Compound & Symmetry & System & Method & Remark & Result & expt. \\
\hline
Ba₂CuCr₂F₁₄ & C2/c, no. 15 & - & r2SCAN+U shifted to the HSE06 gap & - & refractive index for 589 nm light polarised at an angle of 39° to the a-axis 1.72; index of refraction at 589 nm for light polarized 37° from the c-axis 4.98; refractive index n_b at 589 nm 5.04 & - \\
Ta3VMoSe10 & R3m & - & r2SCAN + SOC & - & vanadium orbital moment m_orb for S ∥ c -0.010 μ_B & - \\
alpha-Bi₂O₂(SeO₃) & - & Mg substituting for Bi, crystallographic site 4c, frac. coords. [0.38, 0.25, 0.47] & r2SCAN+rVV10 with HSE06 band edges & further charges may be stable & emission FWHM at room temperature for electron capture in charge state 0 0.66 eV & - \\
YFeNiP₂ & I-4m2, no. 119 & - & DFT (r2SCAN) & - & plasma frequency 4.16 eV; RMS Fermi velocity 5.27 ×10⁵ m/s; λ × ρ_0 15.5 ×10⁻¹⁶ Ω m²; min. plasma freq. 3.93 eV; maximum plasma frequency 4.60 eV; best-axis ρλ 12.9 ×10⁻¹⁶ Ω m² & - \\
a-Zr₀.₇Y₀.₃O₁.₈₅/Ge stack & - & - & DFT (r2SCAN) & a learned potential made the glass; this method failed its lab check & insulator density 5.162 g/cc; electronic dielectric constant of the gate insulator 4.233 & - \\
Mg₂Zn₅STe₆ & R3m, no. 160 & - & DFT (r2SCAN) & - & lowest zone-center optical phonon frequency (negative if imaginary) 21.14 cm^-1 & - \\
silicon diselenide & I-42d, no. 122 & As substituting for Si & r2SCAN+rVV10 with HSE06 band edges & further charges may be stable & emission FWHM at room temperature for electron capture in charge state 0 0.40 eV & - \\
IrInO4 & P21/c & (001) surface, 10.5 Å film & TASK & doubtful: the smearing may have much effect on the result & vacuum work function 5.5 eV & - \\
FrBi₂Cl₇ & Cmmm, no. 65 & - & r2SCAN shifted to the HSE06 gap + SOC & - & calculated energy difference ΔE (absorption onset minus band gap) 0.09 eV; photon energy hν at the 10 per micron onset of direct absorption 2.30 eV; direct absorption coefficient at 589 nm 2.0 per μm; photovoltaic efficiency limit of a 0.5 μm film from direct optical transitions 19.6 % & - \\
Y₂ScIn & Imm2, no. 44 & - & DFT (r2SCAN) & - & C_abs/V of a small sphere in water (400–700 nm) 19 μm²/μm³; C_abs/V of a small sphere in water (700–1350 nm) 6.8 μm²/μm³ & - \\
MnTa₂F₁₂ & P-1, no. 2 & - & r2SCAN+U+rVV10 shifted to the HSE06 gap & - & long-wavelength refractive index 1.55; electronic contribution to the dielectric constant 2.41; refractive index at a wavelength of 589 nm 1.57; optical anisotropy Δn in the long-wavelength limit 0.019; birefringence at 589 nm 0.021; ν_d 60 & - \\
gadolinium pyrogermanate & P1, no. 1 & - & r2SCAN shifted to the HSE06 gap & - & long-wavelength refractive index 1.88; electronic contribution to the dielectric constant 3.53; refractive index at a wavelength of 589 nm 1.91; optical anisotropy Δn in the long-wavelength limit 0.013; birefringence at 589 nm 0.014; ν_d 48 & Gd2Ge2O7 (phase not stated): refractive index 1.922 \\
Cu₂FeInS₄ & I-42m, no. 121 & - & DFT (r2SCAN) & - & Weiss constant θ -352 K & - \\
HfCuAg₂ & Pmmn, no. 59 & - & DFT (r2SCAN) & - & magnetization M 0.0 μ_B/atom & - \\
Mg₂AsI₃Br₄ & P-3, no. 147 & - & hybrid DFT (HSE06) & - & calculated E_gap 3.3 eV & - \\
Be3ScN3 & P63/mmc & - & LAK & - & calculated E_g (direct) 2.92 eV & - \\
Fr2AgAsS4 & P-1 & - & r2SCAN+rVV10 & - & occupied S 3p band center relative to the valence band maximum -2.00 eV & - \\
Ni2CoIn2 & P-3m1 & - & PBEsol+DMFT & - & maximum dynamically screened moment of a d shell in the paramagnetic state 1.772 μ_B; largest equal-time local magnetic moment of any d shell 1.925 μ_B & - \\
CaGeN & P4/nmm, no. 129 & - & DFT (r2SCAN) & - & C11 132 GPa; C12 61.2 GPa; C13 37.5 GPa; C33 293 GPa; C44 51.6 GPa; C66 57.7 GPa & - \\
C₁₀H₈Cl₂F₂N₂Pt & P-1, no. 2 & at 0.5 GPa & r2SCAN+D3(BJ) & - & lattice parameter along the a axis 6.653 Å; b lattice parameter 6.971 Å; lattice constant c 7.441 Å; density 2.744 g/cc; average nearest-neighbor distance 1.277 Å; smallest first-neighbour distance of platinum 2.008 Å & C10H8Cl2F2N2Pt (P-1): a = 6.956, b = 7.019, c = 7.63 Å (150 K, diffraction structure determination, on the paper's own axes) \\
Cu₂CrTe₄ & P-42m, no. 111 & - & r2SCAN+rVV10 & - & enthalpy of formation 0.0 eV per atom & - \\
CaY₅Rh₆ & Immm, no. 71 & - & DFT (r2SCAN) & - & Ca 3d PDOS at E_F (states/eV/Ca atom) 0.16; Y 4d PDOS at E_F (states/eV/Y atom) 0.29; Rh 4d PDOS at E_F (states/eV/Rh atom) 0.30 & - \\
Ti₆MnTe₂ & P-62m, no. 189 & - & DFT (r2SCAN) & - & d(log moment)/d(log volume) 3.03; B 113 GPa & - \\
CaGa & Pnma, no. 62 & - & r2SCAN+D4 & - & atomic volume 26 Å^3/atom & - \\
Mg₃Au₂Cu & Cmmm, no. 65 & - & DFT (PBEsol) & - & lowest zone-center optical phonon frequency (negative if imaginary) 26.33 cm^-1 & - \\
La₂Sc₂Sn₂O & I4/mmm, no. 139 & - & DFT (r2SCAN) & - & calculated band-gap energy (incl. SOC) 0.00 eV & - \\
SnBi2As3 & I4/mmm & - & r2SCAN+rVV10 & - & C_abs/V of a small sphere in water (400–700 nm) 3.9 μm²/μm³; C_abs/V of a small sphere in water (700–1350 nm) 1.1 μm²/μm³ & - \\
V₂PtSi₂ & Immm, no. 71 & lattice fixed to that of V₂NiSi₂ & hybrid DFT (HSE06) & - & lowest zone-center optical phonon frequency (negative if imaginary) 68.60 cm^-1 & - \\
LiCdNp₂O₈ & Cmm2, no. 35 & - & r2SCAN+U & - & magnetization M 0.0 μ_B/atom & - \\
RhSbSe & P213 & at 10 GPa & hybrid DFT (HSE06) & - & calculated E_gap 1.3 eV & - \\
Co2HfGa & Fm-3m & (100) surface, ending in half a plane of Co over HfGa & DFT (r2SCAN) & - & vacuum work function 4.2 eV & - \\
Sr₃Ni₄As₄ & Immm, no. 71 & - & DFT (r2SCAN) & - & mean Bader basin volume V_Bader of Sr 17.8 Å^3; mean Bader basin volume V_Bader of Ni 16.0 Å^3; mean Bader basin volume V_Bader of As 24.0 Å^3 & - \\